Computed values

Compound, Space group, System, Theory, V/N [A^3/atom], measured
Ca2MgSi2O7, P-1, -, DFT-HSE06, 12.0, Ca2MgSi2O7 (P-421m): volume 12.81 Å³/atom (diffraction)
RbGaBr3, R-3, -, r2SCAN+rVV10, 37.2, -
alpha-titanium, "P63/mmc, hexagonal", -, DFT-PBE, 17.4, volume 17.66 Å³/atom (diffraction)
In4Pd, "P4/mcc, tetragonal", -, r2SCAN+rVV10, 22.9, -
AlAs6Ga4In, "Cm, monoclinic", +1.2% equibiaxial strain in (001), DFT-PBEsol, 24.0, -
CdCl2-type cadmium bromide, "R-3m, rhombohedral", -, PET-OMAD-S+D3(BJ) (machine-learned potential), 26.8, -
K2SnTe5, "I4/mcm, tetragonal", -, HSEsol, 33.9, -
CaGaHSi, "P3m1, trigonal", -, MACE-MPA-0 (machine-learned potential), 16.9, volume 17.26 Å³/atom (diffraction)
ordered Mg0.5Hg0.5S, "P-4m2, tetragonal", -1% uniaxial deformation along [001], MS2, 24.2, -
vanadium pentasulfide (V2S5), "C2/m, monoclinic", -, DFT-r2SCAN, 19.7, -
face-centered cubic tin, -, -, MACE-MPA-0 (machine-learned potential), 27.5, "Sn (I41/amd): volume 27.06 Å³/atom (298 K, diffraction)"
FeH6Li2Ni, "Fm-3m, cubic", spin-restricted, DFT-r2SCAN, 6.6, -
Au7Hg2I11, "C2, monoclinic", -, DFT-PBE, 110.1, -
AlCo3Fe4O12, "R3c, rhombohedral", -, r2SCAN+U, 9.3, -
B2CHo, "Pbam, orthorhombic", -, DFT-PBE, 10.6, -
K7Li8Sb3, P-3m1, -, DFT-r2SCAN, 38.9, -